Simulation summary

crystal	space group	system	functional	remark	result	experimental value
CoAlO3	R-3, no. 148	-	r2SCANh	-	magnetic moment 0.00 μB/atom	-
La2BiCuSe5	Cmc2_1, no. 36	-	r2SCAN+rVV10	-	magnitude of e²qQ/h at the Cu site 22.0 MHz; highest ν_NQR(Cu) 11.2 MHz	-
LaCuAu4Al2	R-3m, no. 166	-	DFT-r2SCAN	-	free-carrier plasma energy without interband screening 5.33 eV; lowest bare plasma energy over all polarisations 3.29 eV; energy of the lowest-lying plasmon 12.11 eV; plasmonic figure of merit −ε′/ε″ at 633 nm 0.67; fraction of incident sunlight absorbed by an opaque specimen 31 %; daylight transmittance of a 10 nm film 29 %	-
HfRhPdSn	F-43m, no. 216	-	DFT-r2SCAN	-	mean atoms-in-molecules (AIM) basin volume for Hf 13.1 Å³; mean atoms-in-molecules (AIM) basin volume for Rh 19.6 Å³; mean atoms-in-molecules (AIM) basin volume for Pd 18.2 Å³; mean atoms-in-molecules (AIM) basin volume for Sn 18.0 Å³	-
Mg3NiRh2	Cmmm, no. 65	-	DFT-r2SCAN	-	mean atoms-in-molecules (AIM) basin volume for Mg 5.2 Å³; mean atoms-in-molecules (AIM) basin volume for Ni 20.3 Å³; mean atoms-in-molecules (AIM) basin volume for Rh 25.3 Å³	-
Ca6TiO8	Fm-3m, no. 225	-	DFT-r2SCAN	-	mean on-site interatomic force constant (IFC) for Ca 154 N/m; mean on-site interatomic force constant (IFC) for Ti 306 N/m; mean on-site interatomic force constant (IFC) for O 150 N/m	-
Sc4Ru2GaSn	R-3m	Pb substituting for Sn, 1 in 4	MACE-MPA-0 (machine-learned potential)	-	substitution energy 0.78 eV	-
Li5NbO5	C2/c, no. 15	-	DFT-r2SCAN	-	mean on-site interatomic force constant (IFC) for Li 71 N/m; mean on-site interatomic force constant (IFC) for Nb 659 N/m; mean on-site interatomic force constant (IFC) for O 207 N/m	-
AgHfGeO5	C2/c, no. 15	-	DFT-r2SCAN	-	electron m* at 3° relative to the a axis 9.5 m_0; electron effective mass along the b axis 9.8 m_0; effective mass of electrons at an angle of 3° to the normal of the ab plane 47 m_0	-
C6H7ClN4O2	C2/c	-	r2SCAN+rVV10	-	energy above the convex hull 422 meV/atom; E_coh 4.55 eV per atom; ρ_calc 1.74 g/cm^3	-
Pd2HfO5	P2/m, no. 10	no spin	DFT-r2SCAN	-	volume 11.8 Å3/atom	-
fergusonite LaNbO4	-	+1% biaxial strain in the (010) plane	DFT-PBEsol	-	strain energy per atom 2.212 meV/atom; average in-plane normal stress (+ tensile, − compressive) 2.579 GPa	-
Ga2Al3N5	C2/m	neutral Al vacancy (site 2 of 2), 40-atom cell	PBEsol+D3	-	computed widest gap in the density of states around EF 2.473 eV; computed ε(lowest unoccupied) − ε(highest occupied) 0.000 eV	Al0.6Ga0.4N (alloy, wurtzite, P63mc): band gap 4.72 eV (film, 295 K, optical transmission)
Nb2TiSiC4	P3m1, no. 156	-	LDA+SOC	-	average DOS within approximately ±0.2 eV of the Fermi level 0.492 states/eV per atom	-
InSbS3	Pnma, no. 62	Sb-on-In antisite defect	r2SCAN+rVV10 with HSE06 band edges	further charges may be stable	E_ZPL (electron capture, initial charge +1) 1.18 eV; lattice relaxation energy for electron capture by the +1 charge state 0.38 eV; avg. phonon energy (e⁻ capture at q = +1) 32 meV; Huang–Rhys factor S (lower bound, electron capture, q = +1) 12.1; classical barrier height Eb for radiationless electron capture at defect charge +1 0.41 eV; peak emission energy Eem for electron capture at charge +1 (if radiative) 0.80 eV	-
Nb14WPt	Cmmm, no. 65	-	DFT-r2SCAN	-	free-carrier plasma frequency 5.64 eV; root-mean-square Fermi velocity 4.89 ×10⁵ m/s; ρ0λ product 8.08 ×10⁻¹⁶ Ω m²; minimum unscreened plasma frequency 4.93 eV; largest intraband plasma frequency 6.69 eV; product of resistivity and electron mean free path along the most favourable axis 5.74 ×10⁻¹⁶ Ω m²	-